At the PET-OMAD, quasi-harmonic to first order, at constant pressure (on a structure that the potential relaxed and DFT didn't) level, Tl2PbSb [P4/nmm] shows a heat capacity at constant pressure at 300 K by a learned potential of 105.2 J/(mol K). According to PET-OMAD, quasi-harmonic to first order, at constant pressure (on a structure that the potential relaxed and DFT didn't), CaAgPb [P-62m] has a heat capacity at constant pressure at 300 K by a learned potential of 78.3 J/(mol K). As measured, CuCrO2 (R-3m) has a heat capacity of 76.52 J/(mol K) (powder, 298.15 K, DSC and drop calorimetry). At the a learned potential, quasi-harmonic to first order, at constant pressure, on a structure that the potential relaxed and DFT didn't level, CuCrO2 (copper(I) chromite) [R-3m] shows a heat capacity at constant pressure at 300 K by a learned potential of 74.4 J/(mol K). According to a learned potential, quasi-harmonic to first order, at constant pressure, on a structure that the potential relaxed and DFT didn't, Y2Au2Bi [P4_2/mnm] has a heat capacity at constant pressure at 300 K by a learned potential of 125.5 J/(mol K). At the a learned potential, quasi-harmonic to first order, at constant pressure, on a structure that the potential relaxed and DFT didn't level, Tl4Te3 [I-43d] shows a heat capacity at constant pressure at 300 K by a learned potential of 187.6 J/(mol K). At the a learned potential, quasi-harmonic to first order, at constant pressure, on a structure that the potential relaxed and DFT didn't level, Sc3Zr3OsSn2 [P-62m] shows a heat capacity at constant pressure at 300 K by a learned potential of 218.7 J/(mol K). At the a learned potential, quasi-harmonic to first order, at constant pressure, on a structure that the potential relaxed and DFT didn't level, HoNbO4 [C2/c] shows a heat capacity at constant pressure at 300 K by a learned potential of 114.6 J/(mol K). According to PET-OMAD, quasi-harmonic to first order, at constant pressure, on a structure that the potential relaxed and DFT didn't, LiCu3Zn2 [P-3m1] has a heat capacity at constant pressure at 300 K by a learned potential of 143.4 J/(mol K). According to PET-OMAD, quasi-harmonic to first order, at constant pressure (on a structure that the potential relaxed and DFT didn't), TiRuB [P-62m] has a heat capacity at constant pressure at 300 K by a learned potential of 62.1 J/(mol K). According to a learned potential, quasi-harmonic to first order, at constant pressure, on a structure that the potential relaxed and DFT didn't, LuIrBC [P4/nmm] has a heat capacity at constant pressure at 300 K by a learned potential of 80.4 J/(mol K). According to a learned potential, quasi-harmonic to first order, at constant pressure, on a structure that the potential relaxed and DFT didn't, NiAlSi2P4 [I-42m] has a heat capacity at constant pressure at 300 K by a learned potential of 164.0 J/(mol K). According to a learned potential, quasi-harmonic to first order, at constant pressure, on a structure that the potential relaxed and DFT didn't, Co3MnO4 [Cmmm] has a heat capacity at constant pressure at 300 K by a learned potential of 171.2 J/(mol K).